First-principles data

| formula | space group | case | theory | atomic volume [Å³ per atom] | lab value |
|---|---|---|---|---|---|
| Cs2CuH3 | P63/mmc | - | HSEsol | 24.1 | - |
| LaRuSiH | P4/nmm | - | r²SCAN | 17.1 | - |
| Li$_{2}$BaZn$_{2}$O$_{4}$ | P4/m, No. 83 | - | r²SCAN | 12.1 | - |
| zinc-blende aluminum arsenide | - | - | PBE+D3(BJ) | 22.8 | volume = 22.67 Å³/atom (diffraction) |
| RhTe (rhodium monotelluride) | Fm$\bar{3}$m, No. 225 | - | r²SCAN | 20.2 | RhTe (P63/mmc): volume = 19.51 Å³/atom (diffraction) |
| GeSi3 | P3m1 | +1.6% biaxial strain in the (0001) plane | AM05 | 21.3 | - |
| SrPtAl$_{4}$Si$_{2}$ | P4/mmm, No. 123 | - | PBEsol | 18.4 | - |
| ZnTe (zinc telluride) | F$\bar{4}$3m, No. 216 | pressurized to 4.5 GPa | MS2 | 25.8 | ZnTe (F-43m) at ambient pressure: volume = 28.22 Å³/atom (diffraction) |
| Rb$_{2}$K$_{2}$BeAs$_{2}$ | R$\bar{3}$m, No. 166 | - | r²SCAN | 36.4 | - |
| NbRu$_{2}$Zn | Fm$\bar{3}$m, No. 225 | - | r²SCAN | 14.5 | - |
| BaSrAl8 | Cmmm | - | PET-OMAD-S (machine-learned potential) | 22.3 | - |
| Rb$_{2}$HgF$_{4}$ | I4/mmm, No. 139 | - | r2SCAN+rVV10 | 20.2 | - |
| LuCuZnS3 | R3m | - | r²SCAN | 20.8 | - |
| Rb$_{2}$V$_{2}$O$_{3}$S$_{2}$ | C2/m, No. 12 | - | r2SCAN+rVV10 | 19.1 | - |
| Na$_{3}$Dy$_{5}$Cl$_{18}$ | P3, No. 143 | - | r²SCAN | 22.8 | - |
| Ru$_{5}$Rh | R32, No. 155 | - | SevenNet-l3i5 (machine-learned potential) | 13.9 | - |
| GeSbI$_{2}$ | P$\bar{3}$m1, No. 164 | - | r2SCAN+rVV10 | 35.0 | - |
| C$_{2}$P$_{8}$S$_{8}$ | P$\bar{1}$, No. 2 | - | r2SCAN+D4 | 22.6 | - |
| Mg$_{3}$BPb | Pm$\bar{3}$m, No. 221 | - | r²SCAN | 20.0 | - |
| NbMo | Pm-3m | - | r²SCAN | 16.7 | - |
| Cs$_{2}$TeSe$_{3}$ | Cm, No. 8 | - | r2SCAN+rVV10 | 40.6 | - |
| TaW$_{2}$MoS$_{8}$ | Pmm2, No. 25 | +2.4% uniaxial deformation along [100] | GFN1-xTB (tight binding) | 17.2 | - |
| RuGa$_{2}$Sn | P4$_{2}$/mnm, No. 136 | - | r²SCAN | 18.8 | - |
| YInSe2 | R-3m | - | HSE06 | 28.6 | - |
| GdBiF$_{6}$ | Pmc2$_{1}$, No. 26 | - | r²SCAN | 13.0 | - |
| Ag6InSi | P4/mmm | - | PBEsol | 16.9 | - |
| Ag$_{2}$HgSe$_{2}$ | P$\bar{3}$m1, No. 164 | - | r2SCAN+rVV10 | 22.1 | - |
| KScO$_{2}$ | R$\bar{3}$m, No. 166 | - | PET-OMat-S (machine-learned potential) | 14.1 | - |
| ThOS (thorium oxysulfide) | P4/nmm, No. 129 | - | r2SCAN+rVV10 | 17.7 | volume = 17.66 Å³/atom (diffraction) |
| MgInAlTe$_{4}$ | I$\bar{4}$, No. 82 | - | r2SCAN+rVV10 | 33.4 | - |
| Nb$_{2}$MoPt | Ama2, No. 40 | - | r²SCAN | 16.7 | - |
| FeAsO$_{4}$ (ferric arsenate) | I$\bar{4}$, No. 82 | - | r2SCAN+U | 17.8 | FeAsO4 (P21/c): volume = 12.36 Å³/atom (diffraction) |